crystal & symmetry & system & method & Sommerfeld constant [mJ/(mol K²)] & measured \\
\hline
Ta2TiFe3Co3Si3 & Imm2 & - & PBEsol+DMFT & 81.67 & - \\
monoclinic vanadium tin sulfide VSnS$_4$ & C2/m, monoclinic & ultrathin sheet, N = 2 layers & PBEsol+DMFT & 18.612 & - \\
tetragonal hafnium ruthenium nickel silicide HfRuNiSi$_2$ & I$\bar{4}$m2, tetragonal & - & PBEsol+DMFT & 5.535 & - \\
hexagonal HfVS$_2$Te$_2$ & P$\bar{6}$m2, hexagonal & - & PBEsol+DMFT & 21.000 & - \\
trigonal cobalt aluminum silicide Co$_2$AlSi$_2$ & P$\bar{3}$m1, trigonal & +1.5% (10$\bar{1}$0) biaxial strain, out-of-plane dimension fixed & PBEsol+DMFT & 4.030 & - \\
tetragonal intermetallic TaCo$_3$Al$_2$ & P4/mmm, tetragonal & - & PBEsol+DMFT & 8.604 & - \\
hexagonal iron silicide Fe$_5$Si & P$\bar{6}$2m, hexagonal & under biaxial strain of +1% in the (0001) plane & PBEsol+DMFT & 56.988 & - \\
SnPdTe3Se & P3m1 & +1.5% biaxial strain in the (0001) plane & PBEsol+DMFT & 5.676 & - \\
C16 Zr2Ni & I4/mcm & - & PBEsol+DMFT & 7.809 & Sommerfeld coefficient 18 mJ/(mol K²) (at a low temperature, by calorimetry) \\
CoWAs2 & P63/mmc & - & PBEsol+DMFT & 6.496 & - \\
Nb2ZnC & P63/mmc & +1% biaxial strain in the (10-10) plane & PBEsol+DMFT & 2.772 & - \\
rhombohedral V$_2$O$_3$ & - & +2.4% uniaxial strain parallel to [0001] & PBEsol+DMFT & 74.60 & - \\
rhombohedral intermetallic RuPt$_2$AgAu$_4$ & R$\bar{3}$m, rhombohedral & - & PBEsol+DMFT & 50.936 & - \\
hexagonal lutetium cobalt boride LuCo$_3$B$_2$ & P6/mmm, hexagonal & - & PBEsol+DMFT & 8.532 & Sommerfeld coefficient 12.42 mJ/(mol K²) (specific heat) \\
SrNiSiGe2 & Fmm2 & - & PBEsol+DMFT & 4.315 & - \\
ZrNi2P2 & I4/mmm & - & PBEsol+DMFT & 4.180 & - \\